DFT (r2SCAN) predicts that SnAgLi2 in F-43m has a volume of 17.5 Å³/atom. In experiments on SnAgLi2 (F-43m), the volume is 17.58 Å³/atom (diffraction).